Calculated properties

Within r2SCAN+rVV10, Cs2Ce2ScS6 (C2/m) is found to have a magnetization of 0.034 T and a spin polarisation at the Fermi level of 100 %. The point defect Nb_Ta^0 (next to 6 P) in As2 Nb3 P4 Ta3 (No. 44) (48 atoms per supercell) was studied in r2SCAN, where its mean radial displacement of the defect's first coordination shell (positive outward) equals 0.004 Å and its maximum atomic displacement in the host lattice equals 0.006 Å. Ag4 Ca1 Cl6 (No. 8) was studied in HSE06, where its theoretical lowest direct bandgap equals 3.17 eV and its theoretical fundamental gap including spin–orbit effects equals 3.13 eV. Ba1 Cl1 O3 V1 (No. 62) was studied in r2SCAN, where its per-atom electron population of the occupied Cl(3p) states equals 5.8 and its occupied Cl 3p band centre relative to the VBM equals -0.68 eV. amorphous SiO2/largely crystalline HfO2 with a layer of Ba-Sr oxide containing 50% Ba and 50% Sr was studied in r2SCAN with HSE06's opening (remark: a learned potential made the glass), where its theoretical energy gap of the slab equals 4.634 eV. A (1 0 2)-oriented surface of Hf3 N2 Zr1 (No. 6) was studied in r2SCAN, where its surface energy γ equals 2.3 J m⁻². the largely disordered BeTl–a-Al2O3 interface was studied in r2SCAN (remark: a learned potential made the glass), where its work function Φ of the detached electrode equals 3.819 eV and its unrelaxed W_sep equals 1.005 J m⁻². Pt1 Rb2 Sb2 (No. 63) was studied in r2SCAN+rVV10, where its conduction-band density-of-states effective mass equals 1.9 mₑ, its Nc at 300 K equals 6.4e+19 per cm³, its energy of the next conduction band above the lowest one equals 0.00 eV, its effective hole mass equals 2.5 mₑ, its valence band DOS mass equals 9.6 mₑ and its effective density of states in the valence band at 300 K equals 7.5e+20 per cm³. Within r2SCAN, strontium fluorosilicate (No. 166) is found to have an elastic stiffness C11 of 110 GPa, an elastic stiffness C12 of 57.6 GPa, an elastic stiffness C13 of 37.9 GPa, an elastic stiffness C33 of 157 GPa, an elastic stiffness C44 of 30.4 GPa and an elastic stiffness C14 of 5.3 GPa. Fe3Ge (Fm-3m) was studied in WC, where its volume per atom equals 11 Å³ per atom. Measurements on Fe3Ge (P63/mmc) find a volume of 12.21 Å³/atom (diffraction). La3SiTe2 (C2/c) was studied in r2SCAN+rVV10, where its volume per atom equals 33 Å³ per atom. Within r2SCAN, N1 O1 P1 (No. 145) is found to have a theoretical electronic band gap of 6.2 eV. Within r2SCAN, Be2 Cu1 Ga1 S4 (No. 82) is found to have a magnetic moment per atom of 0.0 μB/atom. Within r2SCAN, a (0 0 1)-oriented surface of In8 La2 Mg1 (No. 123) (outermost layer half a layer of Mg, subsurface 2 In) is found to have a work function Φ of 3.7 eV. Within r2SCAN, PtGe2 on 3C-SiC(110) is found to have a specific interface energy γi of 1.72 J m⁻². Ga4 Ir3 Ru1 Y2 (No. 115) was studied in PBEsol, where its average DOS within approximately ±0.4 eV of the Fermi level equals 0.554 states/eV per atom. Within HSE06 + SOC, electrons as charge carriers in 1T-platinum(IV) sulfide (No. 164) is found to have an absolute Seebeck coefficient S(T = 900 K) at doping level N = 1e+18 cm⁻³ of -757 μV K⁻¹, an absolute Seebeck coefficient S(T = 900 K) at doping level N = 1e+19 cm⁻³ of -568 μV K⁻¹, an absolute Seebeck coefficient S(T = 900 K) at doping level N = 1e+20 cm⁻³ of -373 μV K⁻¹ and an absolute Seebeck coefficient S(T = 900 K) at doping level N = 1e+21 cm⁻³ of -194 μV K⁻¹. Within r2SCAN, La1 S1 Se1 (No. 139) is found to have a reflectance trough wavelength of 450 nm and a R at the reflectance dip of 16 %. Within r2SCAN, the Ta3Mg–a-ZrO2 interface (remark: a learned potential made the glass; this method failed a lab check: effective work function on HfO₂) is found to have an eWF of 3.554 eV. O12 Pb1 Rb2 U3 (No. 166) was studied in r2SCAN, where its principal component of the electric field gradient at the uranium site equals 24.1 ×10²¹ V/m² and its asymmetry parameter of the electric field gradient at U equals 0.78. Cs2(NO2)(NO3) (Ima2) was studied in r2SCAN, where its ΔEf equals -1.0 eV per atom. Within HSE06, In2 N4 Sc1 Y1 (No. 99) (ε_biax = +1% in the (001) plane) is found to have a theoretical min. direct gap of 1.740 eV, an E_strain of 2.287 meV/atom and a mean biaxial stress (tension positive) of 2.812 GPa. Nb on Zr's site next to a vacancy of Zr in monoclinic ZrO2 (P21/c) was studied in r2SCAN (remark: v_Zr can rearrange into a lower defect), where its binding energy of the complex (Nb_Zr^+1 + V_Zr^-4 → (Nb_Zr–V_Zr)^-3, > 0 is attractive) equals 1.15 eV and its binding energy of the complex (Nb_Zr^0 + V_Zr^-4 → (Nb_Zr–V_Zr)^-4, > 0 is attractive) equals 0.32 eV. Within PET-OMAD-S (machine-learned potential), Ga1 K1 Te2 (No. 140) is found to have a frequency of the lowest Γ-point optical mode (negative values denote imaginary frequencies) of 54.86 cm^-1. Cd1 Cu2 Se2 Sn1 Te2 (No. 42) was studied in r2SCAN+rVV10, where its theoretical density equals 5.95 g/cm³, its energy relative to competing phases equals 32 meV/atom and its atomization energy per atom equals 3.26 eV per atom. 237Np Mössbauer spectroscopy of Np1 O4 Sc1 (No. 65) was studied in r2SCAN, where its Np IS vs. NpAl2 equals -36 mm/s. Within r2SCAN+U, CoSn(BO3)2 (R-3) is found to have a specific heat at constant volume at 298 K of 0.524 kJ/(kg K). FeCoSb4 (P2/m) was studied in r2SCAN, where its elastic stiffness C11 equals 202 GPa, its elastic stiffness C12 equals 79.9 GPa, its elastic stiffness C13 equals 46.8 GPa, its elastic stiffness C22 equals 119 GPa, its elastic stiffness C23 equals 22.5 GPa and its elastic stiffness C33 equals 229 GPa. Ga1 Sn1 V4 (No. 123) was studied in r2SCAN, where its L* value equals 79, its redness (a*) equals -1, its b* coordinate in CIELAB colour space equals -1 and its C* equals 2. Within r2SCAN, Ge1 S2 Sr1 (No. 6) is found to have a per-atom electron population of the occupied Ge(4s) states of 1.7, an occupied Ge 4s band centre relative to the VBM of -7.14 eV, a per-atom electron population of the occupied Ge(4p) states of 2.1, a per-atom electron population of the occupied S(3p) states of 4.9 and an occupied S 3p band centre relative to the VBM of -2.65 eV. Within r2SCAN+D3(BJ), the point defect Cl_Br (site 2 of 2) in ditellurium bromide (No. 62) (1 in every 16 substituted) is found to have a substitution energy of -0.1 eV. Within vdW-DF3-opt2, Mg3Y3RhAgZn (P-6) (remark: doubtful) is found to have an average DOS within approximately ±0.2 eV of the Fermi level of 0.811 states/eV per atom.